First-principles data

Formula, Symmetry, System, lab value, Functional, Result
rhombohedral Ca4Bi2Te3Br2, R-3m, -, -, optB86b-vdW, volume 33.4 Å^3/atom
rhombohedral ZnGeBr6, R3, "isolated sheet, 3 layers", -, PBEsol+D3, cleavage energy Ecl 0.28 J m-2
(001)-oriented orthorhombic RhOF surface, Pmmn, -, -, r2SCAN+D4, surface formation energy 0.23 J m-2
tetragonal RbBr3, P4/mmm, -, -, r2SCAN+rVV10, volume 40.6 Å^3/atom
tetragonal Ag44O15, P-42m, -, -, r²SCAN, ΔEf -0.10 eV per atom
orthorhombic Na3Ag2F5, Immm, -, -, SevenNet-0 (machine-learned potential), polycrystalline shear modulus in the Voigt-Reuss-Hill approximation 14.76 GPa; E_VRH 39.75 GPa
tetragonal Mn2NiPtSb2, P-4m2, "double counting: fixed, kelvin: 600", -, PBEsol+DMFT at 600 K with a fixed double counting, magnetic-ion contribution to the states at the poorer edge of the DMFT gap (0 if there is no gap or a wide band sets it) 0.0 %
TeCl4F2, I4/m, -, -, r2SCAN+D4, D_calc 2.97 g/cm³; energy relative to competing phases 28 meV atom⁻¹
Li4Mn2Sb3, Imm2, -, -, r²SCAN, total magnetic moment per atom 1.00 Bohr magnetons per atom
monoclinic Na2OsTaO6, C2/m, -, -, r²SCAN, ΔEf -2.16 eV per atom
Nb, Im-3m, -, "a = 3.301 Å (bcc, 298 K), density = 8.58 g/cm³ (298 K, from structural data)", GGA-PBEsol, length of lattice vector a 3.270 Å; D_calc 8.824 g/cm³; mean nearest-neighbor separation 2.832 Å; average bond length from Nb to its 8 closest atoms 2.832 Å
orthorhombic Sr2Pr5Pt7, Cmcm, -, -, r2SCAN+rVV10, volume 24.7 Å^3/atom
triclinic Zn2(PO4)(OH), P-1, -, "density = 4.11 g/cm³ (tarbuttite, calculated from X-ray cell)", r2SCAN+D4, D_calc 4.21 g/cm³; energy relative to competing phases -19 meV atom⁻¹
delafossite CuInO2, -, at 1.5 GPa, CuInO2 (R-3m) at ambient pressure: volume = 13.60 Å³/atom (diffraction), GGA-PBEsol, volume 13.4 Å^3/atom
half-Heusler LiZnSb, -, -, -, "r2SCAN+rVV10, harmonic", RMS displacement of Sb along one axis at 298 K (r2SCAN+rVV10) 0.1006 Å
orthorhombic VIBr, Imma, -, -, r2SCAN+U, max. atomic moment 2.62 μ_B; net magnetization 0.00 T; energy change from FM to the most stable non-FM ordering -2 meV per magnetic atom